First-principles data

vacancy-ordered double perovskite Cs2TeBr6 [Fm-3m] by r²SCAN+rVV10 → volume per atom 36 A^3/atom [lab value: volume 35.71 Å³/atom (diffraction)]
tetragonal TaOsPt4Si [P4/mmm, #123] by DFT (r2SCAN) → volume per atom 15 A^3/atom
orthorhombic Ba2ZnAs2 [Ibam, #72] by DFT (r2SCAN) → volume per atom 31 A^3/atom [lab value: volume 30.14 Å³/atom (200 K, diffraction)]
orthorhombic Rb2NbClF6 [Fmm2, #42] by HSE06+D3 → volume per atom 22 A^3/atom
trigonal WSiC2 [P3m1, #156] by PET-MAD-S 1.6 (machine-learned potential) → volume per atom 11 A^3/atom
monoclinic Pb3WO6 [P2_1, #4] by DFT (PBE) → volume per atom 16 A^3/atom
tetragonal Rb2PoBr6 [I4/m, #87] by r²SCAN+rVV10 → volume per atom 35 A^3/atom
Ga3P2N [P3m1] by vdW-DF2 → volume per atom 19 A^3/atom
ScHfMoReC4 [P3m1] by DFT (r2SCAN) → volume per atom 11 A^3/atom
tetragonal RuCu2 [I4/mmm, #139] by DFT (PBEsol) → volume per atom 12 A^3/atom
bcc Rb by PET-OMAD-S (machine-learned potential) → volume per atom 85 A^3/atom [lab value: volume 88.56 Å³/atom (90 K, diffraction)]
tetragonal NaCa2YO4 [I4/mmm, #139] by DFT (r2SCAN) → volume per atom 14 A^3/atom
trigonal HgW2Se4 [P-3m1, #164] by r²SCAN+rVV10 → volume per atom 22 A^3/atom
zinc blende AlP, (001) plane strained biaxially by +0.5% by PET-OMat-S (machine-learned potential) → volume per atom 21 A^3/atom
pyrochlore La2Ti2O7 by DFT (r2SCAN) → volume per atom 13 A^3/atom [lab value: La2Ti2O7 (P21): volume 12.65 Å³/atom (diffraction)]
hexagonal GdNbN2 [P6_3/mmc, #194] by DFT (PBE) → volume per atom 13 A^3/atom